Laboratory data

When Pb3O4 (Pbam, Z = 4, 140 K, diffraction) is measured, the conventional cell volume is 508.8 Å³, or 18.17 Å³ per atom.

Researchers measured Ca5(PO4)3F (fluorapatite, P63/m, 42 atoms per cell, single crystal, natural mineral, minor REE and Cl) and found that its conventional cell volume is 525.3 Å³, or 12.51 Å³ per atom.

When Gd3Sb5O12 (I-43m, 80 atoms per cell, diffraction) is measured, the conventional cell volume is 1279 Å³, or 15.99 Å³ per atom.

Researchers measured NdTe (Fm-3m, Z = 4, diffraction) and found that its conventional cell volume is 247.9 Å³, or 30.99 Å³ per atom.

Researchers measured CsBa2Br5 (P21/c, 32 atoms per cell, diffraction) and found that its conventional cell volume is 1196 Å³, or 37.36 Å³ per atom.

Researchers measured NdSb2Pd (P4/nmm, 8 atoms per cell, diffraction) and found that its conventional cell volume is 191.3 Å³, or 23.91 Å³ per atom.

Researchers measured CoFe2O4 (Fd-3m, Z = 8) and found that its conventional cell volume is 588.5 Å³, or 10.51 Å³ per atom.

When Zn2Mo3O8 (P63mc, Z = 2, 293 K, diffraction) is measured, the conventional cell volume is 287.6 Å³, or 11.06 Å³ per atom.

When TlCrS2 (R3m, hexagonal axes, 12 atoms per cell, diffraction) is measured, the conventional cell volume is 237.6 Å³, or 19.80 Å³ per atom.

When SiI4 (cubic, Pa-3, Z = 8, X-ray diffraction) is measured, the conventional cell volume is 1724 Å³, or 43.09 Å³ per atom.